Compound & Symmetry & measured & Functional & αa (300 K) [×10⁻⁶ K⁻¹] & Axial thermal expansivity (1/b)(db/dT) at 300 K [×10⁻⁶ K⁻¹] & Coefficient of thermal expansion (CTE) in the c direction at 300 K [×10⁻⁶ K⁻¹] \\
\hline
lanthanum rhodium boride (LaRh₃B₂) & #191 & - & r²SCAN & 3.9 & 3.9 & 24.0 \\
lanthanum nickel oxide (LaNiO₃) & #167 & linear thermal expansion coefficient = 12.5 10⁻⁶/K (rhombohedral), linear thermal expansion coefficient = 13.7 10⁻⁶/K (polycrystal, 56.5% dense, 298 to 1223 K, dilatometry in air) & r²SCAN+U & 5.3 & 5.3 & 20.0 \\
indium aluminum nitride (InAlN₂) & #33 & - & r²SCAN & 3.7 & 4.2 & 3.0 \\